Calculated properties

Calculations on Cs2NaGdI6 (Fm-3m) with DFT (r2SCAN) yield a B0 of 14 GPa.

With DFT (r2SCAN), we obtain for tetragonal ZrPd₃Zn₂ (P4/mmm) a B0 of 154 GPa.

Calculations on orthorhombic chromium diantimonide (Pnnm) with DFT (r2SCAN) yield a B0 of 67 GPa. In experiments on CrSb2 (I4/mcm), the bulk modulus is 77 GPa (synchrotron powder XRD in a diamond anvil cell).

With DFT (r2SCAN), we obtain for trigonal ZrCu₂P₂ (P-3m1) a B0 of 138 GPa.

With DFT (r2SCAN), we obtain for orthorhombic Y₃CTe (Cmcm) a B0 of 74 GPa.

Calculations on cubic CaLaIn₂ (Fm-3m) with DFT (r2SCAN) yield a B0 of 45 GPa.

With DFT (r2SCAN), we obtain for zinc rhodium oxide spinel a B0 of 201 GPa.

Calculations on orthorhombic Tm₂NbCo₂ (Immm) with DFT (r2SCAN) yield a B0 of 103 GPa.

Calculations on monoclinic VFeSi₂ (P2₁) with DFT (r2SCAN) yield a B0 of 168 GPa.

Calculations on cubic Sr₇La (Fm-3m) with DFT (r2SCAN) yield a B0 of 14 GPa.

Calculations on cubic Y₂CuGa (Fm-3m) with HISS yield a B0 of 72 GPa.

With DFT (r2SCAN), we obtain for monoclinic CuInW₂O₈ (C2/c) a B0 of 137 GPa.

Calculations on orthorhombic TaNb₆Rh (Amm2) with DFT (r2SCAN) yield a B0 of 196 GPa.

With DFT (r2SCAN), we obtain for Ti4C2BiSb (P-6m2) a B0 of 133 GPa.

With DFT (r2SCAN), we obtain for ZnBeIn4S8 (F-43m) a B0 of 80 GPa.

With PET-OMat-S (machine-learned potential), we obtain for Ir2RhCu21 (P2/m) a B0 of 160 GPa.

With DFT (r2SCAN), we obtain for cubic TiMn (Pm-3m) a B0 of 85 GPa.

With DFT (r2SCAN), we obtain for monoclinic W₇Mo₅ (C2/m) a B0 of 300 GPa.

Calculations on orthorhombic Hf₂SiGeO₈ (Cmmm) with MACE-MPA-0 (machine-learned potential) yield a B0 of 212 GPa.

With DFT-PBEsol, we obtain for monoclinic Er₂PdGa₃ (Cm) a B0 of 97 GPa.

Calculations on monoclinic V₂W (C2/m) with SevenNet-l3i5 (machine-learned potential) yield a B0 of 228 GPa.

Calculations on tetragonal BaSrCa₂Au (P4/mmm) with DFT (r2SCAN) yield a B0 of 22 GPa.

With DFT (r2SCAN), we obtain for Zr2CS MAX phase (P63/mmc) a B0 of 173 GPa. In experiments on Zr2CS (P63/mmc), the bulk modulus is 186 GPa (MAX phase).

Calculations on hexagonal LaCo₂Al₉ (P6/mmm) with DFT (r2SCAN) yield a B0 of 100 GPa.